Calculated properties

According to DFT-HSE06, a Ta dopant on a Sn site (TaSn) in a sheet of SnTeS4 (substitution level 1/12) has a valence band maximum below the vacuum level of 5.81 eV.

At the r2SCAN+rVV10 level, R-3m PdCoO2 (01-12) deposited on F-43m AlSb (110) (remark: this method failed a lab check: work of separation) shows a work of separation of 1.82 J/m^2.

At the r2SCAN+U+rVV10 shifted to the HSE06 gap level, MnSnF4 (C2, monoclinic) shows a RI at 589 nm (almost normal to the bc plane) of 1.72, a RI at 589 nm (8° from the c axis) of 1.76 and a refractive index along the b axis at 589 nm of 1.80.

According to DFT-r2SCAN, Ti3Ru4Ga (Pmmm, orthorhombic) has a Drude plasma energy ħΩ_p of 4.00 eV, a r.m.s. Fermi speed of 5.26 ×10⁵ m/s, a resistivity–mean free path product (ρλ) of 17.3 ×10⁻¹⁶ Ω m², a smallest principal plasma frequency of 3.24 eV, a largest principal value of ω_p of 4.89 eV and a product of resistivity and electron mean free path along the most favourable axis of 12.5 ×10⁻¹⁶ Ω m².

At the r2SCAN+SOC level, CdInSbTe (R3m, rhombohedral) (remark: The undoped crystal's own electrons and holes change the coefficient by 10 μV/K or more up to 10¹⁸ per cm³ at 600 K and up to 10¹⁹ at 900 K, and the second set's often at heavier doping and lower temperature too. Those values, of which some even have their sign reversed, hang on the gap, and on giving electrons and holes the same relaxation time. r2SCAN usually makes a gap too narrow. HSE06 gives these bands a gap of 0.55 eV) shows an intrinsic thermopower at 300 K with a scattering rate proportional to the density of states of -536 uV/K, an intrinsic thermopower at 600 K with a scattering rate proportional to the density of states of -262 uV/K and an intrinsic thermopower at 900 K with a scattering rate proportional to the density of states of -172 uV/K.

According to DFT-HSE06, RbPuGeS3 (P21/m, monoclinic) has a calculated direct band gap of 1.49 eV.

At the PET-MAD-S 1.6+D3(BJ) (machine-learned potential) level, C4H10N2O4 (Pccn, orthorhombic) (+1% equibiaxial strain in (010)) shows an atomic volume of 8.5 Å³/atom. Measurements on unstrained C4H10N2O4 (Pccn) find a volume of 8.60 Å³/atom (293 K, diffraction).

At the HSE06+SOC level, electrons in RbAlF4 (P4/mmm) shows a thermopower S with 1e+18 carriers/cm³ at 900 K of -547 uV/K, a thermopower S with 1e+19 carriers/cm³ at 900 K of -350 uV/K and a thermopower S with 1e+20 carriers/cm³ at 900 K of -166 uV/K.

According to DFT-r2SCAN, K3Hg2 (Immm) has a ratio of absorption cross-section to particle volume for a small sphere suspended in water at wavelengths of 400 to 700 nm of 65 μm²/μm³ and a ratio of absorption cross-section to particle volume for a small sphere suspended in water at wavelengths of 700 to 1350 nm of 9.0 μm²/μm³.

According to DFT-r2SCAN, Pt3CuSi5 (C2/c, monoclinic) has a Fermi-level density of states of 0.27 per eV per atom.

According to DFT-r2SCAN, In3Ga3AlP7 (R3m, rhombohedral) has a conduction-band effective mass of 0.13 m_0.

According to DFT-r2SCAN, Ba2Ni2In3 (C2/m, monoclinic) has a ρλ along the worst axis of 30.1 ×10⁻¹⁶ Ω m².

According to GFN1-xTB (tight binding), ordered Si0.5Sn0.5 (P63mc, hexagonal) has a softest optical mode frequency at q = 0 (negative if unstable) of 26.23 cm⁻¹.

At the r2SCAN+rVV10 level, C12H9ClN2O4 (P-1, triclinic) shows a conduction-band effective mass of 2.30 m_0.

At the r2SCAN+rVV10 level, MnSnS3 (Pnma) shows a single-crystal elastic constant C11 of 42.8 GPa, a single-crystal elastic constant C12 of 28.5 GPa, a single-crystal elastic constant C13 of 23.5 GPa, a single-crystal elastic constant C22 of 115 GPa, a single-crystal elastic constant C23 of 22.7 GPa and a single-crystal elastic constant C33 of 49.0 GPa.

At the DFT-r2SCAN level, Sr(PF6)F (P-1, triclinic) (remark: without LO-TO splitting) shows a top zone-centre optical mode of 885 cm⁻¹.

According to DFT-HSE06, CsZn2(BO3)F2 (R32, rhombohedral) has a calculated electronic band gap of 5.48 eV.

At the r2SCAN+rVV10 level, Sn(BF4)2 (C2/m) shows a formation energy per atom of -2.91 eV/atom.

At the DFT-r2SCAN level, NdIr2B2 (Fddd, orthorhombic) shows a thermal expansion coefficient along the a axis at 300 K of 10.2 ppm/°C, a thermal expansion coefficient along the b axis at 300 K of 4.4 ppm/°C and a coefficient of thermal expansion (CTE) in the c direction at 300 K of 2.9 ppm/°C.

According to r2SCAN+rVV10, Mg4SnSe6 (Cc, monoclinic) has a shortest Sn–Se bond length of 2.46 Å and a shortest Mg–Se bond length of 2.58 Å.

At the PET-MAD-S 1.6 (machine-learned potential) level, Ga5N2PAs2 (R3m, rhombohedral) shows a softest optical mode frequency at q = 0 (negative if unstable) of 53.26 cm⁻¹.

At the DFT-PBEsol level, Y6WO12 (R-3, rhombohedral) (+2% [0001] uniaxial strain) shows an E_strain of 3.245 meV per atom and a uniaxial stress σ (positive in tension) of 3.989 GPa.

According to DFT-r2SCAN, MgRhCuAg (F-43m, cubic) has a rhodium 4d density of states at the Fermi energy per eV per rhodium atom of 0.31, a copper 3d density of states at the Fermi energy per eV per copper atom of 0.11 and a silver 4d density of states at the Fermi energy per eV per silver atom of 0.020.

At the DFT-r2SCAN level, Y2Pt3PdSn2 (P3m1, trigonal) shows a N(E) within ~0.2 eV of E_F of 0.419 states/eV per atom, a modulus of rigidity (Hill average) of 53.81 GPa, a Young's modulus (Voigt–Reuss–Hill average) of 142.4 GPa, an elastic stiffness constant C11 of 224.9 GPa, an elastic stiffness constant C12 of 116.9 GPa and an elastic stiffness constant C13 of 87.39 GPa.

At the DFT-HSE06 level, LiTlTiF6 (P312) (+3% biaxial strain in the (0001) plane) shows an atomic volume of 16.9 Å³/atom.

According to DFT-r2SCAN, SbAs (P213, cubic) has an atomic volume of 29.4 Å³/atom. In experiments on SbAs (R-3m), the volume is 25.35 Å³/atom (diffraction).

According to DFT-r2SCAN, V2AuC (P63/mmc, hexagonal) has a modulus of elasticity in shear of 96 GPa and an E of 249 GPa.

According to r2SCAN+rVV10 with HSE06 band edges, the R-3m NaYS2 (0001)/P63/mmc MoTe2 (0001) interface has a valence band offset E_v(film) − E_v(substrate) of 0.345 eV and a conduction band offset E_c(film) − E_c(substrate) of 2.32 eV.

According to DFT-r2SCAN, LaPd2Al2 (P4/nmm, tetragonal) (remark: elastically unstable) has a single-crystal elastic constant C11 of 147 GPa, a single-crystal elastic constant C12 of 67.0 GPa, a single-crystal elastic constant C13 of 92.9 GPa, a single-crystal elastic constant C33 of 130 GPa, a single-crystal elastic constant C44 of 24.4 GPa and a single-crystal elastic constant C66 of -2.5 GPa.

At the DFT-r2SCAN level, Nb2CrFe (P4/mmm, tetragonal) shows an ε″ (interband, 0.5 eV) of 63, an ε″ (interband, 0.75 eV) of 50, an ε″ (interband, 1 eV) of 31, an ε″ (interband, 1.25 eV) of 34, an ε″ (interband, 1.5 eV) of 31 and an ε″ (interband, 2 eV) of 29.

At the DFT-HSE06 level, Li2CaBr4 (C2/m, monoclinic) shows a conduction-band effective mass of 0.37 m_0.

At the DFT-r2SCAN level, ordered Sc0.75In0.25N (Pmmm, orthorhombic) (-1.2% equibiaxial strain in (010)) shows a maximum first-shell bond length around scandium of 2.299 Å and a strain perpendicular to the (010) plane of 0.859 %.